{"compound": "CuAuSb", "space_group": "P4/nmm", "method": "r²SCAN", "hyperbolic window width [eV]": 0.00, "interband ε_2 averaged over 800–2500 nm": 26}
{"compound": "Si-I", "system": "substitutional gold atom paired with lithium in an interstitial position", "method": "HSE06", "remark": "shallow levels aren't counted", "highest stable charge state [e]": 1, "most negative thermodynamically stable charge state [e]": -2}
{"compound": "cubic MgPd(110) on a M'-GdTaO4(010) substrate", "method": "r²SCAN+rVV10", "minimum atom–atom distance between film and substrate [Å]": 2.06, "interface dipole Δ [eV]": 0.62}
{"compound": "Sr2SnVO6", "space_group": "P21/c", "method": "HSE06", "theoretical bandgap [eV]": 2.77}
{"compound": "MgCdSe2", "space_group": "R3m", "method": "r²SCAN+rVV10 with HSE06 band edges", "p-type limit of E_F − E_V [eV]": 0.03, "n-type pinning energy below the conduction band minimum [eV]": -0.52}
{"compound": "MAX-phase V2GaN", "method": "r²SCAN", "E_f [eV atom⁻¹]": -0.86}
{"compound": "Zr18.18Al18.18O63.64 glass (at.%)", "system": "holes trapped by the film itself, mean over sites", "method": "HSE06", "remark": "this method failed its lab check; a learned potential made the glass", "(+2/+1) level relative to the valence band maximum [eV]": 1.41, "(+2/+1) level's depth below the conduction band minimum [eV]": 3.86, "(+1/0) level relative to the valence band maximum [eV]": 0.92, "donor ionization energy (+1/0) [eV]": 4.35, "(+2/0) level relative to the valence band maximum [eV]": 1.17, "(+2/0) level's depth below the conduction band minimum [eV]": 4.11}
{"compound": "beta-Ge3N4", "space_group": "P63/m", "system": "at 5 GPa", "method": "r²SCAN", "cell length a [Å]": 7.976, "lattice constant c [Å]": 3.058, "crystallographic density D_x [g/cc]": 5.399, "average nearest-neighbour interatomic distance [Å]": 1.820, "shortest N–X distance (X in the first shell) [Å]": 1.818, "distance from N to its farthest first-shell neighbor [Å]": 1.831, "observed": "Ge3N4 (P63/m) at ambient pressure: a = 8.038, c = 3.074 Å (powder); Ge3N4 (hexagonal) at ambient pressure: density 5.25 g/cm³ (powder, 298 K)"}